DFT results

CuHfLiP2 (P3m1)
functional: LDA
volume: 15 Å³/atom

LaRu3Si2 (P6/mmm)
functional: r2SCAN
volume: 17 Å³/atom
expt.: LaRu3Si2 (P63/m): volume 16.55 Å³/atom (diffraction)

1T-VSe2 (P-3m1)
functional: r2SCAN+rVV10
remark: the magnetic order is undecided
net moment: 0.4 μB/atom

IrScF6 (R-3)
functional: r2SCAN
density: 5.41 g/cm³
energy above competing phases: 20 meV/atom
cohesive energy: 4.93 eV/atom

GaBAs2 (P-4m2), -3.6% uniaxial strain along [110]
functional: HSE06
calculated smallest direct gap: 1.192 eV

ZrTa (P4/nmm)
functional: PBEsol, quasi-harmonic to first order
mean linear thermal expansion at 300 K by PBEsol: 5.9 10⁻⁶/K
mean linear thermal expansion from 300 to 1000 K by PBEsol: 6.1 10⁻⁶/K
mean Grüneisen parameter at 300 K by PBEsol: 1.08

zinc-blende beryllium telluride, [111] axis strained uniaxially by +0.5%
functional: CHGNet 0.3.0+D3(BJ) (machine-learned potential)
energy relative to the unstrained cell: 0.234 meV/atom
uniaxial stress, positive in tension: 0.639 GPa

BiICl2 (Pnma)
functional: r2SCAN+D3
net moment: 0.0 μB/atom